compound, symmetry, observed, theory, remark, result
Sr₂MnMoO₆, P1, -, r²SCAN+U, -, theoretical E_g (direct) 0.81 eV
GaCr5S8, Cm, -, HSE06, -, theoretical E_g (direct) 2.26 eV
C4H6N10, P21/c, -, HSE06, -, theoretical E_g (direct) 2.31 eV; theoretical E_g^SOC 2.30 eV
WSe₂ (tungsten(IV) selenide), R3m, "WSe2 (P63/mmc): smallest direct gap 1.69 eV (0 K, reflectance of the A exciton), density 9.32 g/cm³; WSe2 (phase not stated): band gap 1.2 eV (layer-type structure)", HSE06+D3, -, theoretical E_g (direct) 2.26 eV; theoretical E_g^SOC 1.09 eV; mass density 9.97 g cm⁻³; E_hull (compound itself excluded from the hull) -634 meV per atom
Ho3ScO6, R-3, -, HSE06, 4f levels left out, theoretical E_g (direct) 6.09 eV
Rb2MoBr6, Fm-3m, -, r²SCAN+U+rVV10, -, theoretical E_g (direct) 0.89 eV
AlTi₄Se₈, F4̄3m, -, HSE06, -, theoretical E_g (direct) 1.18 eV
TlBiF₄, P2₁/m, -, HSE06, -, theoretical E_g (direct) 4.93 eV
Li4P2O7, P21/c, -, r2SCAN, -, theoretical E_g (direct) 6.61 eV
Cs₄K₂BiAs, P6̄m2, -, r²SCAN+rVV10, -, theoretical E_g (direct) 0.48 eV; theoretical E_g^SOC 0.13 eV
Cs₃NdMo₃O₁₂, Pnma, -, HSE06, 4f levels left out, theoretical E_g (direct) 5.27 eV
C₁₈H₂₆MgN₈O₁₀S₂, P1̄, -, r²SCAN+rVV10, -, theoretical E_g (direct) 3.61 eV